Task: estimate the HISS result for Zn3FeTe4 (P-42m).
Answer: largest on-site spin moment 3.684 Bohr magnetons

Q: What does HSE12 give for CuCa2F8 (C2/m)?
A: The largest on-site spin moment is 0.600 Bohr magnetons.

Q: What does DFT (LDA) give for CrRbSe2 (R-3m) (magnetic configuration: parallel)?
A: The largest on-site spin moment is 2.978 Bohr magnetons.

Q: What does HISS give for Cu4O3 (I41/amd) (-1.6% biaxial strain in the (110) plane)?
A: The largest on-site spin moment is 0.753 Bohr magnetons.
Measurements on unstrained Cu4O3 (I41/amd) find an ordered moment of 0.46 μB (single crystal, for Cu, single-crystal neutron diffraction).

Q: What does PBEsol+SOC give for Sn2Pd2Nd (I4/mmm) ([100] axis strained uniaxially by -3%)?
A: The largest on-site spin moment is 3.127 Bohr magnetons and the maximum absolute local orbital moment is 2.226 Bohr magnetons.

Q: What does DFT-HSE06 give for CrRaF6 (R-3m)?
A: The largest on-site spin moment is 2.011 Bohr magnetons.

Q: What does DFT (LDA) give for spinel Cr2CuTe4 (tetrahedral spin order)?
A: The largest on-site spin moment is 2.593 Bohr magnetons and the total energy with respect to the solution started from parallel spins is 83.98 meV per Cr atom.
Experimentally, Cr2CuTe4 (spinel, Fd-3m) has an ordered moment of 1.982 μB (for Cr, 298 K, B site).

Q: What does PBE+U give for V3TlSr4O12 (I4/mmm)?
A: The largest on-site spin moment is 0.970 Bohr magnetons.

Q: What does TASK give for Co2GeS4 (I-42m)?
A: The largest on-site spin moment is 2.015 Bohr magnetons.

Task: estimate the DFT-PBEsol result for a (110)-oriented WNiO4 surface (P2/c) (d_slab = 10.6 Å) (remark: not the ground state).
Answer: largest on-site spin moment 1.529 Bohr magnetons

Q: What does DFT-r2SCAN give for La2GdO4Cl (P4/mmm)?
A: The largest on-site spin moment is 6.747 Bohr magnetons.

Q: What does DFT-r2SCAN give for a (10-10)-oriented U3O8 surface (P-62m) (d_slab = 5.9 Å)?
A: The largest on-site spin moment is 1.077 Bohr magnetons.

Q: What does HSE06+D3(BJ) give for C10H6Cl2CuI4N2 (P-1)?
A: The largest on-site spin moment is 0.653 Bohr magnetons.